First-principles data

We ran HSE06+SOC on holes in Ag₂GaAlO₄ [#164] and found that its Seebeck coefficient at room temperature and a carrier concentration of 1e+18 cm⁻³ is 779 μV/K, its Seebeck coefficient at room temperature and a carrier concentration of 1e+19 cm⁻³ is 580 μV/K, its Seebeck coefficient at room temperature and a carrier concentration of 1e+20 cm⁻³ is 382 μV/K and its Seebeck coefficient at room temperature and a carrier concentration of 1e+21 cm⁻³ is 186 μV/K. When stannic selenite [#146] is calculated with r2SCAN+rVV10, the energy above the ground-state hull is 62 meV atom⁻¹, the crystal binding energy relative to isolated atoms is 4.01 eV per atom, the mass density is 4.76 g/cm^3 and the DFT+SOC formation energy is -1.118 eV per atom. In experiments on Sn(SeO3)2 (α, cubic, Pa-3), the density is 4.534 g/cm³ (single crystal, calculated from X-ray cell). We ran r2SCAN on Sr₂Ga₂Al [#12] and found that its average Bader volume of Sr is 21.5 Å^3, its average Bader volume of Ga is 34.6 Å^3 and its average Bader volume of Al is 21.8 Å^3. When Cs₂Li₂PaTe₄ [#12] is calculated with r2SCAN+rVV10, the bandgap pressure coefficient αP is -28.3 meV/GPa, the calculated volumetric deformation potential of the energy gap is 0.70 eV, the calculated aV (lowest direct gap) is 0.69 eV, the d ln M/d ln V is 0.16 and the bulk modulus B is 24.7 GPa. When MgPd₂In [#123] is calculated with r2SCAN, the CIE L* is 79, the CIELAB red-green coordinate a* is 12, the CIELAB b* is 19 and the C*ab is 23. We ran HSE06 on Rb3Sb2Br9 [P-3m1] and found that its calculated energy gap is 2.3 eV. When it is measured, the optical gap is 2.48 eV (at an unstated temperature). We ran HSE06 on ordered Mo₀.₅W₀.₅C [#187] and found that its electronic density of states near the Fermi level (within about 0.2 eV) is 0.127 states/eV per atom, its shear modulus (VRH average) is 292.9 GPa, its E_VRH is 708.9 GPa, its elastic stiffness c11 is 727.2 GPa, its elastic stiffness c12 is 255.3 GPa and its elastic stiffness c13 is 179.3 GPa. When BeSb₂ [#15] is calculated with r2SCAN+rVV10, the me* is 0.36 mₑ. We ran r2SCAN on Mg₄Cu [#87] and found that its E_f is 0.0 eV per atom. When Ni on Zn's site in ZnTe [F-43m] is calculated with HSE06, the (0/1-) thermodynamic transition level above the valence band edge is 1.05 eV and the (0/1-) thermodynamic transition level below the conduction band edge is 1.27 eV. We ran r2SCAN on LaY₂In₂ [#63] and found that its Fermi-level density of states is 0.94 per eV per atom. When MoTaNbC₃ [#164] is calculated with HSE06, the electronic density of states near the Fermi level (within about 0.4 eV) is 0.342 states/eV per atom, the shear modulus (VRH average) is 232.6 GPa, the E_VRH is 571.2 GPa, the elastic stiffness c11 is 645.7 GPa, the elastic stiffness c12 is 180.4 GPa and the elastic stiffness c13 is 223.0 GPa.